| formula | symmetry | theory | remark | result | experiment |
|---|---|---|---|---|---|
| chalcopyrite BCuS₂ | - | HSE06 | - | calculated minimum direct energy gap 2.789 eV | optical gap 3.61 eV (at an unstated temperature, by diffuse reflectance, on a powder) |
| MoS₆TaV | No. 156 | mBEEF | doubtful: it includes the strain energy of another functional's geometry | formation energy -0.90 eV per atom | - |
| Bi(0001) on Al-ended Ti2AlN(0001) (211 MAX structure) | - | r2SCAN+rVV10 | - | work of separation 0.80 J/m²; min(W_sep, 2γ_metal) 0.62 J/m²; equilibrium contact angle 0 degrees; interfacial distance 2.61 Å | - |
| CoMn₃O₁₆P₄ | No. 6 | r2SCAN+U | - | electron effective mass along a 2.6 m_e; m_e*[010] 3.6 m_e | - |